First-principles data

Compound  Symmetry  Case  lab value  Method  Remark  Result
ScNbO4  Cmcm  -  ScNbO4 (monoclinic wolframite-type, P2/c): band gap = 4.8 eV (powder, UV-vis diffuse reflectance)  hybrid DFT (HSE06)  -  theoretical E<sub>gap</sub> 3.80 eV
rhombohedral potassium metathioborate (KBS<sub>2</sub>)  R-3c  (11-20) surface plane, 7.8 Å thick film  -  HSE12s  -  theoretical E<sub>gap</sub> 3.89 eV
tetragonal As<sub>2</sub>Ni<sub>2</sub>Sr  I4/mmm  -  -  PET-OMat-S (machine-learned potential)  -  softest optical mode frequency at q = 0 (negative if unstable) -27.94 cm⁻¹
orthorhombic barium metasilicate  -  Ba vacancy  -  r²SCAN with HSE06 band edges  further charges may be stable  ε(−/2−) − E<sub>v</sub> 1.95 eV; E<sub>c</sub> − ε(−/2−) 4.43 eV
P41212 SiO2(100) on F-43m InP(110)  -  -  -  r²SCAN+rVV10  -  d<sub>min</sub> (film–substrate) 1.67 Å
orthorhombic Ba<sub>3</sub>GeO<sub>2</sub>S<sub>3</sub>  Cmm2  -  -  mBEEF  -  heat of formation -2.17 eV per atom
orthorhombic CuPd<sub>5</sub>Y<sub>2</sub>  Pbam  -  -  DFT (r2SCAN)  -  plasma frequency ω<sub>p</sub> 4.16 eV; RMS Fermi velocity 7.85 ×10⁵ m/s; product of resistivity and mean free path 23.2 ×10⁻¹⁶ Ω m²; ω<sub>p</sub>,min 3.94 eV; maximum plasma energy ħω_p 4.32 eV; product of resistivity and electron mean free path along the most favourable axis 21.7 ×10⁻¹⁶ Ω m²
tetragonal FeHfMnSi<sub>2</sub>  I-4m2  -  -  hybrid DFT (HSE06)  -  theoretical E<sub>gap</sub> 0.00 eV